Mg2Ru7O18 in P-1, 99Ru Mössbauer spectrum
functional: r2SCAN
average Mössbauer isomer shift (IS) referenced to ruthenium metal: -0.09 mm/s

Cs₂Se₃ in Cmc2₁
functional: HSE06 with spin–orbit coupling
relaxation-time-normalized electrical conductivity of the undoped crystal parallel to the a axis at 900 K: 0.0011 ×10¹⁸ per Ω m s
σ_c/τ (undoped, 900 K): 0.00066 ×10¹⁸ per Ω m s

RbMnTiCl6 in C2/c
functional: r2SCAN+U+rVV10
effective density of states in the valence band at 300 K: 5.3e+20 cm^-3
E(VB) − E(VB−1) in the spin channel of the valence-band maximum: 0.00 eV
absolute energy difference between the majority- and minority-spin VBMs: 1.92 eV

MgMoS4 in P2/c
functional: PBEsol
frequency of the lowest Γ-point optical mode (negative values denote imaginary frequencies): 42.75 cm^-1

Ba₃Sn₂O₇(001) slab in I4/mmm, top layer O, then Ba
functional: r2SCAN
shift of the outer O atoms toward the vacuum, relative to the slab midplane: -0.02 angstrom

PtCu4Zn3 in Pmma
functional: r2SCAN
width of the photon-energy range with hyperbolic dispersion: 0.00 eV
average interband ε₂ between 800 and 2500 nm: 48

EuOH in R-3m, -1.5% biaxial strain in the (0001) plane
functional: HSE06
max. atomic spin moment m_s: 5.931 μB

Fm-3m MgO(100) on C2/c Bi2Se3O10(11-1)
functional: r2SCAN+rVV10 with HSE06 band edges
hole barrier from MgO into Bi₂Se₃O₁₀: 1.09 eV

Sr₂FeTaO₆ in P2₁/c
functional: r2SCAN+U
theoretical direct band gap: 2.70 eV
theoretical SOC-corrected band gap: 2.64 eV
expt.: Sr2FeTaO6 (alloy, Pnma): band gap = 2.08 eV (nanostructure, diffuse reflectance)

ZrNi₄As₂ in P4₂/mnm
functional: r2SCAN
density: 8.58 g/cm³
E_hull (compound itself excluded from the hull): -14 meV/atom
cohesive energy (E_coh): 4.86 eV/atom
electronic DOS g(E_F): 0.74 per eV per atom

RbAuPSe₂S in C2/m
functional: r2SCAN+rVV10
VB1–VB2 splitting: 0.17 eV

TlGeVI6 in P312
functional: r2SCAN+U+rVV10
antiferromagnetic ordering temperature: 181 K
mean-field critical temperature: 367 K
T_CW: 367 K
bandwidth of spin-wave excitations: 142 meV